- BaGe4O9 in P321: PBEsol ΔSCF, scaled to measurement energy of Ce³⁺'s lowest 4f-5d absorption 4.11 eV, energy of Ce³⁺'s 5d-4f emission 3.94 eV
- NaSr3TaO6 in R-3c: r2SCAN+U ΔSCF, scaled to measurement energy of Ce³⁺'s lowest 4f-5d absorption 3.08 eV, energy of Ce³⁺'s 5d-4f emission 2.73 eV